Values from experiment

NbSi2 (CrSi2 type, P6222, 9 atoms per cell) by measurement -> cell volume 132 Å³
NpIr2 (Fd-3m, Z = 8, diffraction) by measurement -> cell volume 423 Å³
RbTiBr3 (P63/mmc, Z = 2, experimental cell quoted from ICSD 154257) by measurement -> cell volume 310 Å³
Ag3AuSe2 (cubic, petzite type, I4132, 48 atoms per cell, X-ray powder diffraction) by measurement -> cell volume 992 Å³
CrO2 (rutile, P42/mnm, Z = 2) by measurement -> cell volume 57 Å³
FeS (P63/mmc, Z = 2, diffraction) by measurement -> cell volume 59 Å³
PrCuO2 (R-3m, hexagonal axes, 12 atoms per cell, powder XRD) by measurement -> cell volume 208 Å³
ScI3O9 (R-3, hexagonal axes, 78 atoms per cell, diffraction) by measurement -> cell volume 1140 Å³